SClF3 [#215] was studied in r2SCAN+D4, where its calculated direct gap Eg^dir equals 3.98 eV.

TaMoCN [#156] was studied in PBEsol, where its cell length a equals 2.905 Å, its c-axis lattice parameter equals 5.746 Å, its crystallographic density Dx equals 11.98 g/cm³ and its mean nearest-neighbour distance equals 2.184 Å.

cubic Na3Bi(110) surface (thickness t = 8.1 Å) was studied in PET-OMat-S (machine-learned potential), where its surface energy per unit area equals 0.33 J/m2.

Within r2SCAN+U, MgNiF4 [Cmmm] is found to have a formation enthalpy of -3.08 eV per atom.

Within rev-vdW-DF2, CuBr2 (copper bromide) [#82] is found to have a crystallographic density Dx of 4.26 g/cm³. In the lab, CuBr2 (monoclinic, C2/m) shows a density of 4.77 g/cm³ (298 K).

CaIn2Sn [P4/mmm] (wavelength: 532, thickness: 10) was studied in PBEsol, where its C*ab equals 1, its flat-surface solar absorptance equals 19 %, its daylight transmittance at a film thickness of 10 nm equals 23 %, its spectral width of the hyperbolic region equals 0.00 eV and its polarization contrast in reflectance at 532 nm equals 3 points.

Within TPSS, Al4B4N7P [Pm] (remark: doubtful: it includes the strain energy of another functional's geometry) is found to have a formation enthalpy of -0.75 eV per atom.

Within an optimally tuned hybrid with spin-orbit coupling, MgWO4 (magnesium tungsten oxide) [#12] is found to have a calculated energy band gap of 6.18 eV. In experiments on MgWO4 (wolframite, P2/c), the band gap is 4.06 eV (direct, optical absorption).

Within r²SCAN, CsMgH3 (cesium magnesium hydride) [#221] is found to have a V/N of 15.3 A^3/atom.

the Ca-Lu-Ni compound CaLuNi [#59] was studied in r²SCAN, where its flat-surface solar absorptance equals 37 %, its plasmonic figure of merit −ε′/ε″ at 633 nm equals 0.69, its reflectance R at λ = 633 nm equals 63 %, its daylight transmittance at a film thickness of 10 nm equals 39 %, its polarization contrast in reflectance at 633 nm equals 4 points and its mean imaginary relative permittivity ε″ due to interband transitions in the 800–2500 nm range equals 30.1.

InGeSbO6 [#149] was studied in r²SCAN, where its hole effective mass in the heaviest direction equals 17.64 m_e, its separation ΔE between the top valence band and the next lower band at the hole band edge equals 0.55 eV, its smallest direct gap between the first and second conduction bands near the band edge equals 4.38 eV and its smallest separation ΔE_min to the next band for near-edge hole states equals 0.02 eV.

rock-salt BaS (+0.75% (111) biaxial strain) was studied in PBE, where its calculated minimum direct band gap equals 2.522 eV. Experiment gives unstrained BaS (NaCl structure, Fm-3m) a smallest direct gap of 3.94 eV (2 K, at X).

W2Be10C7 (tungsten beryllium carbide) [#166] was studied in r2SCAN+rVV10, where its formation enthalpy equals -0.24 eV per atom.

A two-dimensional structure of W2NbS4Se2 [#8] (2-layer slab) was studied in optB88-vdW (remark: doubtful: it includes the strain energy of another functional's geometry), where its cleavage energy equals 0.43 J/m2.

rock-salt KBr was studied in PET-OMAD-S (machine-learned potential), where its bulk modulus B equals 15 GPa. In experiments on it, the bulk modulus is 14.8 GPa.

BeP8 (beryllium phosphide) [#162] was studied in r²SCAN, where its formation enthalpy equals 0.20 eV per atom.

zinc-blende BAs (at 2.5 GPa) was studied in HSE06, where its calculated energy band gap equals 1.83 eV. In experiments on BAs (cubic (zinc blende), F-43m) at ambient pressure, the band gap is 1.82 eV (single crystal, 300 K, UV-visible absorption).

Within HSE06, Cu4TiO4 (copper titanium oxide) [#71] is found to have a net magnetic moment μ of 0.00 Bohr magnetons per atom.

NaCl-type CaTe was studied in PBEsol, where its highest Γ-point phonon frequency of the simulation cell equals 172.3 cm-1, its Poisson's ratio (Voigt–Reuss–Hill average) equals 0.241, its aggregate compressional wave velocity VP equals 4.087 km s⁻¹, its vt (polycrystal) equals 2.386 km s⁻¹ and its Debye temperature from elastic constants equals 250.1 K.

Na2Ga2S3 (sodium gallium sulfide) [#12] was studied in r2SCAN, of the electrons alone, at long wavelengths, where its index of refraction (n) equals 2.196 and its birefringence δ equals 0.109.

Within r²SCAN, LiMoO3 (lithium molybdenum oxide) [#161] is found to have a crystallographic density Dx of 4.90 g/cm³, an E_hull (compound itself excluded from the hull) of 68 meV per atom, a cohesive energy (E_coh) of 5.34 eV per atom and a DOS(EF) of 0.29 per eV per atom.

Within r2SCAN, of the electrons alone, TlYTe2 (thallium yttrium telluride) [#166] is found to have a birefringence δ of 0.098 and an index of refraction (n) of 2.979.

double perovskite Ba2YBiO6 [Fm-3m] was studied in r²SCAN, where its net magnetic moment μ equals 0.00 Bohr magnetons per atom.

Within HSE06, Li3AuO (lithium gold oxide) [#221] is found to have a calculated direct gap Eg^dir of 1.09 eV.

Within MACE-MPA-0 (machine-learned potential), the Ti-Al-Cu compound TiAlCu2 [#99] is found to have a V/N of 14.0 A^3/atom. Measurements on TiAlCu2 (Fm-3m) find a volume of 13.66 Å³/atom (diffraction).

Within r²SCAN, SrIn2P2 (strontium indium phosphide) [#166] is found to have a V/N of 26.4 A^3/atom. Measurements on SrIn2P2 (P63/mmc) find a volume of 25.86 Å³/atom (90 K, diffraction).

Na4CaSb2 (sodium calcium antimonide) [#166] (element: Ca) was studied in PET-MAD, harmonic (on a structure that the potential relaxed and DFT didn't), where its MLIP-predicted lowest ω_opt(Γ) (< 0 if imaginary) equals 65 cm-1, its highest zone-centre mode wavenumber from an ML force field neglecting LO/TO splitting equals 224 cm-1, its MLIP-predicted frequency of the softest cell-doubling mode (negative for an unstable mode) equals -29 cm-1, its imaginary soft-mode frequency from an ML potential (most negative value, 0 if none) equals -29 cm-1 and its MLIP maximum phonon frequency equals 244 cm-1.

SmNiPdP2 (samarium nickel palladium phosphide) [#119] was studied in r²SCAN, where its V/N equals 15.6 A^3/atom.

SrPtGe [Pnma] was studied in r2SCAN, from the optical spectrum, where its ħω_p (Drude) equals 3.51 eV.

Within PBE, Ga8N5P3 [#156] (+1.5% (0001) biaxial strain) is found to have an E(ε) − E(0) of 4.397 meV per atom and an average of the two in-plane principal stresses (tension taken as positive) of 3.147 GPa.

FeAuSe2 (iron gold selenide) [#122] was studied in r²SCAN, where its largest atomic magnetic moment equals 3.41 μ_B and its saturation magnetization equals 0.00 T.

Within r²SCAN, Ta6NbAl [R-3m] is found to have a Fermi velocity of 4.33 10⁵ m/s.